PBEsol+SOC run on intermetallic MnCoSn₂ in P6/mmm, up-up-down spin configuration finished: magnetic moment = 0.17 Bohr magnetons per atom
optB86b-vdW run on Ta2Te3 in C2/m finished: magnetic moment = 0.00 Bohr magnetons per atom
HSE06+D3 run on PoSe2 in P-3m1 finished: magnetic moment = 0.00 Bohr magnetons per atom
r2SCAN+U run on CsCrPuCl₆ (cesium chromium plutonium chloride) in C2 finished: magnetic moment = 0.00 Bohr magnetons per atom
r²SCAN run on UCoAs₂ (uranium cobalt arsenide) in P4/nmm finished: magnetic moment = 0.63 Bohr magnetons per atom; vs experiment: net moment = 0.45 μB/atom (roughly)
r2SCAN+U+rVV10 run on iron oxybromide in P3m1 finished: magnetic moment = 0.00 Bohr magnetons per atom
r²SCAN run on intermetallic HfAu₂Zn in P4/mmm finished: magnetic moment = 0.16 Bohr magnetons per atom
HSEsol run on HgGaSbTe in R3m finished: magnetic moment = 0.00 Bohr magnetons per atom
r2SCAN+rVV10 run on Li₂AgOsCl₈ (lithium silver osmium chloride) in P-1 finished: magnetic moment = 0.00 Bohr magnetons per atom
r²SCAN run on intermetallic VMnIrNi in Pmmm (remark: doubtful) finished: magnetic moment = 0.61 Bohr magnetons per atom
revPBE+D3 run on Nb₅Ge₃ (niobium germanide) in I4/mcm finished: magnetic moment = 0.00 Bohr magnetons per atom
r²SCAN run on AgPdF4 in C2/m finished: magnetic moment = 0.00 Bohr magnetons per atom
r2SCAN+U+rVV10 run on TlCu₂RuCl₈ (thallium copper ruthenium chloride) in P-1 finished: magnetic moment = 0.00 Bohr magnetons per atom
r²SCAN run on Sr2CuOsO6 in I4/m finished: magnetic moment = 0.10 Bohr magnetons per atom
PBEsol run on intermetallic Co₇Ag in Cm finished: magnetic moment = 1.41 Bohr magnetons per atom
LDA run on intermetallic MoOsIrPt in P2/m finished: magnetic moment = 0.00 Bohr magnetons per atom
r2SCAN+rVV10 run on BaPaBr₆ (barium protactinium bromide) in C2/m finished: magnetic moment = 0.12 Bohr magnetons per atom
PBEsol+SOC run on HfZrCoSi₂ (hafnium zirconium cobalt silicide) in I-4m2 finished: magnetic moment = 0.20 Bohr magnetons per atom
HSE06+D3(BJ) run on SmYO₂Br₂ in Imma, -1% isotropic strain within the (001) plane finished: magnetic moment = 0.83 Bohr magnetons per atom
r2SCAN+U+rVV10 run on CsMnCl4 in C2/m finished: magnetic moment = 0.00 Bohr magnetons per atom
LDA run on UPdSb (uranium palladium antimonide) in P6₃/mmc finished: magnetic moment = 0.74 Bohr magnetons per atom
r²SCAN run on Li₂Ba₃Fe₄As₆ (lithium barium iron arsenide) in C2/m finished: magnetic moment = 0.00 Bohr magnetons per atom
PBE run on spinel LiTi₂O₄ finished: magnetic moment = 0.00 Bohr magnetons per atom
r²SCAN run on Cr₂GaGe (chromium gallium germanide) in I4/mmm finished: magnetic moment = 0.00 Bohr magnetons per atom